Computed values

molybdenum titanium silicide Mo2TiSi3 in Amm2, no. 38, +1.5% uniaxial strain parallel to [010] by DFT-PBEsol -> V/N 14.1 Å³ per atom
CoTeO4 in P2/m by r2SCAN+U+rVV10 shifted to the HSE06 gap -> refractive index n (λ → ∞) 2.00, optical dielectric constant 4.01, index of refraction n for 589 nm light 2.06, zero-frequency electronic birefringence Δn(0) 0.249, optical birefringence at 589 nm 0.276, optical absorption edge at 1 μm⁻¹ (direct transitions only) 3.07 eV
Mg4Pd5Sn4 intermetallic in R3m, no. 160 by DFT-r2SCAN -> average Bader volume of Mg 6.3 Å^3, average Bader volume of Pd 25.1 Å^3, average Bader volume of Sn 25.8 Å^3
aluminum selenide Al2Se3 in Imm2, no. 44 by DFT (LDA) -> V/N 23.7 Å³ per atom; vs measured: Al2Se3 (Cc): volume 24.63 Å³/atom (diffraction)
TmRhSn in P-62m by DFT-r2SCAN -> Tm 5d partial density of states at the Fermi level per eV per Tm atom 0.47, Rh 4d partial density of states at the Fermi level per eV per Rh atom 0.48, Sn 5s partial density of states at the Fermi level per eV per Sn atom 0.015, Sn 5p partial density of states at the Fermi level per eV per Sn atom 0.51
MgCuZn intermetallic in I4mm, no. 107 by PET-OMAD-S (machine-learned potential) -> formation enthalpy -0.10 eV atom⁻¹
scheelite-type ReAgO4 by DFT-r2SCAN -> energy above the ground-state hull 0.0 meV/atom, E_coh per atom 5.04 eV atom⁻¹, density ρ 7.13 g/cc, energy of formation including the spin-orbit interaction -1.401 eV atom⁻¹; vs measured: density 7.05 g/cm³ (298 K), formation enthalpy -176 kcal/mol, or -1.27 eV/atom (298 K)
LaMg5Ga2 intermetallic in Immm, no. 71 by DFT-r2SCAN -> interband contribution to ε2 at 3 eV 12, interband contribution to ε2 at 5 eV 3.0
La2SbSe in R-3m, no. 166 by the RPA on formation and cohesion (on r2SCAN's orbitals) -> compound formation energy from RPA total energies -1.75 eV atom⁻¹
HfCoRhIn intermetallic in F-43m, no. 216 by DFT-r2SCAN -> V/N 16.1 Å³ per atom
CuClF4 in P2/c, no. 13 by r2SCAN+rVV10 -> hole effective mass along a direction 15° from [10−1] 9.7 m_0, hole effective mass along a direction 2° from [101] 37 m_0, hole effective mass along [010] 46 m_0
NaCeAu2P2 in P-3m1 by DFT-r2SCAN -> plasma frequency ωp 1.24 eV, Fermi velocity vF (rms) 4.32 ×10⁵ m/s, figure of merit ρ0λ 151 ×10⁻¹⁶ Ω m², ħω_p,min 0.94 eV, maximum Drude plasma frequency 1.37 eV, product of resistivity and electron mean free path along the most favourable axis 131 ×10⁻¹⁶ Ω m²
lanthanum technetium oxide La5Tc2O12 in C2/m, no. 12 by DFT-r2SCAN -> average technetium spin moment with its induced spin polarisation included 1.77 Bohr magnetons
TeO2 in Pnma, no. 62 by r2SCAN+rVV10 -> average Bader volume of Te 16.4 Å^3, average Bader volume of O 13.0 Å^3
Sc2Pd2Sn in R-3m by DFT-r2SCAN -> DOS at EF with SOC 0.19 per eV per atom
HfSnK2Te2Se2 in P2/m, no. 10 by SevenNet-l3i5 (machine-learned potential) -> polycrystalline transverse sound velocity 1.656 km/s, Debye temperature derived from elastic moduli 172.8 K
tantalum germanide Ta2Ge in Pnma, no. 62, interstitial C (C_i) by DFT-r2SCAN -> Eb of one added C atom -1.62 eV, ΔV_rel(C_i) 8.4 Å^3, change in total magnetic moment of the cell on adding one C atom 0.00 Bohr magnetons
Al2In3As3Sb2 in R3m, no. 160, under biaxial strain of +3% in the (10-10) plane, other dimensions fixed by MACE-MPA-0 (machine-learned potential) -> lowest optical-branch frequency at the BZ center (negative for an imaginary mode) 28.11 cm⁻¹
Sr2AgAuBi2 intermetallic in P-6m2, no. 187 by r2SCAN+rVV10 -> ε1 at 633 nm 28, dielectric loss factor ε″ at 633 nm wavelength 22
ScMg4Zn7 intermetallic in P3m1, no. 156 by DFT-r2SCAN -> width of the hyperbolic frequency range 0.00 eV, mean interband ε″ (800–2500 nm) 70
columbite-type MgV2O6 in Pbcn, V on Mg's site by DD-RSH-CAM -> E(3+/2+) - E_VBM 1.39 eV, E_CBM - E(3+/2+) 3.09 eV, E(2+/1+) - E_VBM 2.04 eV, E_CBM - E(2+/1+) 2.44 eV, E(1+/1-) - E_VBM 2.18 eV, E_CBM - E(1+/1-) 2.30 eV
delafossite CuAlO2 in R-3m, temperature: 300 by Boltzmann equation in r2SCAN+U -> average lattice thermal conductivity at 300 K from the Boltzmann transport equation with r2SCAN+U 61.60 W/(m·K), lattice thermal conductivity κl along the lowest-conductivity direction, calculated with r²SCAN+U at 300 K 56.1 W/(m·K), κ_lat anisotropy ratio (max/min) at 300 K from BTE calculations using r2SCAN with a Hubbard U correction 1.30, mean phonon Γ/ω at 300 K (r2SCAN+U BTE) 1.83 %, κC/(κP + κC) at T = 300 K (r2SCAN+U phonon BTE) 0.27 %; vs measured: thermal conductivity 3.5 W/(m K) (delafossite, 298 K, bulk material)
Y3NiIr2In3 intermetallic in P-62m, no. 189, isolated Si solute atom by DFT-r2SCAN (remark: it replaces In; with a chemical potential of -0.73 eV for the replaced atom) -> ΔH_sol (elemental solute reference) -1.07 eV
B1 SrSe, As substituting for Se (As_Se) by r2SCAN+rVV10 with HSE06 band edges -> ZPL position for electron capture by a center of charge 0 1.80 eV, reorganization energy for electron capture by the q = 0 defect 0.44 eV, avg. phonon energy (e⁻ capture at q = 0) 19 meV, lower bound to the Huang-Rhys S factor for electron capture at a centre in charge state 0 22.7, classical activation energy for non-radiative electron capture by a centre of charge 0 1.06 eV, vertical emission energy for radiative electron capture by the 0 state 1.36 eV